Calculated properties

PbBi2S4 [Pnma, No. 62]
functional: r2SCAN0
remark: it relaxed far from the starting structure
formation enthalpy: -0.5 eV/atom

LaNi2In2B [P4/mmm, No. 123]
functional: r²SCAN
lowest optical phonon frequency at Γ (imaginary shown as negative): -49.52 cm⁻¹

C7H2Br2FN [P21/c, No. 14]
functional: r2SCAN+rVV10
energy offset between the first and second valence bands: 0.00 eV

Zr2CoSi2 [C2/m, No. 12], under uniaxial strain of -2% in the [100] direction
functional: GGA-PBEsol
electronic DOS in a window of about ±0.2 eV centered on the Fermi energy: 0.674 states/eV per atom
elastic strain energy: 4.079 meV per atom
σ_uniaxial (tensile > 0): -4.377 GPa

HoCoSi [Pnma]
functional: r²SCAN
⟨V_Bader⟩(Ho): 15.3 Å3
⟨V_Bader⟩(Co): 15.2 Å3
⟨V_Bader⟩(Si): 18.6 Å3

RuCu2Al3 [P4/mmm], neutral Al vacancy (8-fold site), 24-atom cell, from the pure elements
functional: HSE06
remark: doubtful: it includes the strain energy of another functional's geometry
formation energy: 1.4 eV

MgBe2H6 [P21/c]
functional: r²SCAN
G: 19 GPa
E: 42 GPa

TaRu [Pmma, No. 51]
functional: r²SCAN
volume: 16 A^3/atom
experiment: TaRu (P4/mmm): volume 15.79 Å³/atom (diffraction)